With r2SCAN, we obtain for PtScTm [I4/mmm] an E_f of -0.99 eV atom⁻¹.
Calculations on Sn2CuAg [P-3m1] with MACE-MPA-0 (machine-learned potential) yield a B_0 of 57 GPa.
With r2SCAN, we obtain for Pt4Co12C [Im-3m] an E_f of 0.00 eV atom⁻¹.
With r²SCAN+rVV10, we obtain for TiScNCl2 [P3m1] an E_f of -2.13 eV atom⁻¹.
With G0W0 from r²SCAN, we obtain for sodium tantalum oxide (NaTaO3) [R3c] a minimum direct G0W0 band gap (r2SCAN starting point) of 4.86 eV and a direct QP gap minus fundamental QP gap (G_0W_0 from r2SCAN) of 0.00 eV. Measurements on NaTaO3 (perovskite, Pnma) find a band gap of 4.0 eV (powder, solid-state synthesis at 850 °C).
With r2SCAN, we obtain for Cu4NiLa [P-6m2] a V/N of 15.1 Å³ per atom.
With r2SCAN, we obtain for BaZn4SiAs2 [P4/mmm] an E_f of -0.46 eV atom⁻¹.
Calculations on AlInO3 [R3m] (biaxially strained by +2.4% in the (0001) plane, cell otherwise fixed) with PBEsol yield an energy relative to the unstrained structure of 16.07 meV atom⁻¹ and an avg. in-plane stress (+ = tension) of 9.881 GPa.
With PBEsol, we obtain for Al3BAs4 [P-43m] a polycrystalline longitudinal sound velocity of 6.090 km s⁻¹, a shear sound speed (polycrystalline) of 3.491 km s⁻¹ and a Debye temperature derived from elastic moduli of 422.5 K.
With MACE-MPA-0 (machine-learned potential), we obtain for NiCaCl3 [Pm-3m] a B_0 of 53 GPa.
Calculations on IrRuGeSi [P4mm] with r²SCAN+SOC yield a V/N of 13.5 Å³ per atom.
With r2SCAN, we obtain for Mo(Ta) (site 3 of 3) in VTa3O10 [Amm2] (1 out of 9) (remark: doubtful) a maximum local spin moment of 0.660 μ_B.
Calculations on brucite Mg(OH)2 [P-3m1] with r²SCAN+rVV10 yield a mass per unit volume of 2.47 g/cc, an E_compound − E_competing phases of -21 meV atom⁻¹ and a cohesive energy per atom of 4.35 eV atom⁻¹. Experimentally, it has a density of 2.368 g/cm³ (brucite, X-ray density) and a cohesive energy of 2005.9 kJ/mol, or 4.1579 eV per atom (298 K).
Calculations on Co3SbO6 [R3] with r²SCAN+U yield a total magnetic moment per atom of 0.00 Bohr magnetons per atom.
With HSE06, we obtain for PbBa2 [Pnma] a V/N of 45.5 Å³ per atom.
With PBEsol+DMFT at 600 K with a fixed double counting, we obtain for Ti2RaOTe2 [P4/mmm] (double counting: fixed, kelvin: 600) a magnetic-ion PDOS normalized to the total DOS at the poorer DMFT gap edge (0 when the gap is absent or determined by a wide band) of 0.0 %.
Calculations on Ni3Sc2S2 [R-3m] with PBE yield an E_f of -0.77 eV atom⁻¹.
With PBEsol, we obtain for NaPCO [R3m] (remark: doubtful: the cell is unstable against strain in DFT) a C11 of 10.46 GPa, a C12 of 5.05 GPa, a C13 of 11.41 GPa, a C33 of 41.24 GPa and a C44 of -19.44 GPa.
Calculations on Ga2Hg5Ge2Se11 [P1] with r2SCAN yield a mass per unit volume of 6.41 g/cc, an E_compound − E_competing phases of 35 meV atom⁻¹ and a cohesive energy per atom of 2.54 eV atom⁻¹.
Calculations on W2O5Cl2 [Cmm2] (gap: own, wavelength: 589, thickness: 500) with r²SCAN+U+rVV10 with independent particles and r²SCAN+U+rVV10's gap, at 589 nm yield an index of refraction at λ = 589 nm (if hν is below the direct bandgap) of 3.06 and a Δn at 589 nm (for hν < direct E_g) of 1.636.
With r2SCAN, we obtain for Mo2NbW [Fm-3m] a Hill shear modulus of 114.6 GPa, a VRH Young's modulus of 299.9 GPa, a C11 of 470.5 GPa, a C12 of 155.1 GPa, a C44 of 92.39 GPa and a Drude plasma energy ħω_p averaged over directions of 7.611 eV.
With MACE-MPA-0 (machine-learned potential), we obtain for InCuPt2 [P4/mmm] a V/N of 15.9 Å³ per atom.
With PBEsol, we obtain for hafnium germanate (HfGeO4) [P-421m] a computed E_g (direct) of 2.201 eV.
Calculations on BaTi2O5 [C2] with r2SCAN (remark: without LO-TO splitting) yield a top zone-centre optical mode of 885 cm^-1. As measured, it has a highest zone-centre phonon of 881.5 cm⁻¹ (confocal Raman).